DFT results

DFT-HSE06 run on In6S7 [P21/m] finished: theoretical electronic band gap = 0.81 eV; vs observed: band gap 0.75 eV (intrinsic dark conductivity)
DFT-HSE06 run on AgZn2AlO4 [#121] finished: theoretical electronic band gap = 1.92 eV
DD-r²SCANH run on RbPbSbBr5Cl [P1] (remark: doubtful: the cells may differ in a second way, such as a distortion that only some of them made, so their differences needn't come from the stated change) finished: theoretical electronic band gap = 4.74 eV
DFT-HSE06 run on KMn4(PO4)3 [#62] finished: theoretical electronic band gap = 4.42 eV
DFT-PBEsol run on V3Mn4Si [#166] finished: theoretical electronic band gap = 0.00 eV
HISS run on Cs2PtCl2Br2 [#25], -3% biaxial strain in the (001) plane, other dimensions held finished: theoretical electronic band gap = 4.08 eV
DFT-r2SCAN run on Zr2FeCoNi2GaAl [Pmm2] finished: theoretical electronic band gap = 0.00 eV
TASK run on Ga2Al2BP5 [#160] finished: theoretical electronic band gap = 1.46 eV